Reported measurements

C2H3N5 (P212121, Z = 8, 291 K, diffraction) | experimental | conventional cell volume 870.2 Å³